Computed values

Compound  Space group  Case  Theory  Theoretical band gap Eg [eV]  experiment
MnHgCl₂  C2/m  -  HSE06 hybrid DFT  2.2  -
wurtzite GaSb  -  -  TPSSh  0.7  GaSb (P63mc): band gap = 0.84 eV (nanostructure, monochromated valence EELS onset)
Y₃Ni₇Ge₄  C2/m  -  r2SCAN meta-GGA  0.0  -
Ga₂Al₅As₂Sb₅  R3m  uniaxial strain ε = +2.4% along [0001]  TASK  1.4  -